Calculations on Pb3Ge2S2Se3 (R3m) with PBEsol yield a volume per atom of 24.5 Å^3/atom. As measured, BaCaVO(PO4)2 (P21/c) has a volume of 13.03 Å³/atom (diffraction). With r2SCAN+U, we obtain for BaCaVO(PO4)2 (P2_1/c) a volume per atom of 13.1 Å^3/atom. Experimentally, Cu(OH)Cl (P21/c) has a volume of 12.85 Å³/atom (diffraction). Calculations on belloite (Cu(OH)Cl) with r2SCAN+U+rVV10 yield a volume per atom of 12.6 Å^3/atom. Calculations on K3InCr2Cl9 (P-3m1) with r2SCAN+U+rVV10 yield a volume per atom of 25.6 Å^3/atom. Calculations on Ba2RuRhSi2 (P-4m2) with r2SCAN+rVV10 yield a volume per atom of 27.8 Å^3/atom. In experiments on La2O2Te (I4/mmm), the volume is 22.13 Å³/atom (diffraction). With HSE06, we obtain for La2O2Te (P-3m1) a volume per atom of 22.4 Å^3/atom. With r2SCAN, we obtain for NbW4CrN6 (P-6m2) (without spin polarization) a volume per atom of 10.0 Å^3/atom. With r2SCAN, we obtain for a substitutionally disordered alloy of ScGdO3 (Ia-3) a volume per atom of 13.7 Å^3/atom. Measurements on unstrained La3Ni4Ga2 (C2/m) find a volume of 19.89 Å³/atom (diffraction). With PBEsol, we obtain for La3Ni4Ga2 (C2/m) (-1.6% (100) biaxial strain) a volume per atom of 18.7 Å^3/atom. With PET-OMat-S (machine-learned potential), we obtain for Ta5Mn (Cmmm) a volume per atom of 17.0 Å^3/atom. As measured, BaIn2O4 (P21/c) has a volume of 14.68 Å³/atom (diffraction). Calculations on BaIn2O4 (P21/m) with HISS+SOC yield a volume per atom of 15.4 Å^3/atom. Calculations on Pd4Pt3Zn2 (C2/m) with r2SCAN yield a volume per atom of 14.7 Å^3/atom. Calculations on Pd7Sb (Fm-3m) with r2SCAN yield a volume per atom of 15.5 Å^3/atom. With r2SCAN+rVV10, we obtain for Rb4CeNp3S8 (R-3m) a volume per atom of 28.9 Å^3/atom. With HSE06, we obtain for SnGeSi4 (P3m1) (+0.8% axial strain in the [0001] direction) a volume per atom of 22.9 Å^3/atom. Calculations on Ag3SF2 (C2/m) with HSE06 yield a volume per atom of 16.3 Å^3/atom. Calculations on In4GaP3Sb2 (R3m) with r2SCAN yield a volume per atom of 28.3 Å^3/atom. Calculations on Mn2Sn3O8 (P6_3mc) with r2SCAN+U yield a volume per atom of 12.8 Å^3/atom. Calculations on CaTiN2O8 (P-3) with MACE-MPA-0 (machine-learned potential) yield a volume per atom of 10.7 Å^3/atom. Calculations on Ta2PtAl3 (P6_3/mmc) with r2SCAN yield a volume per atom of 15.4 Å^3/atom. With WC, we obtain for Pt5Ag (Cmmm) a volume per atom of 15.4 Å^3/atom. When Gd4GaSbS9 (Aea2) is measured, the volume is 22.16 Å³/atom (293 K, diffraction). Calculations on Gd4GaSbS9 (Aea2) with r2SCAN yield a volume per atom of 22.5 Å^3/atom. With mBEEF, we obtain for MgCdZn2S4 (I-4) a volume per atom of 22.0 Å^3/atom. With r2SCAN, we obtain for YNi2Sn (Pmma) a volume per atom of 17.9 Å^3/atom.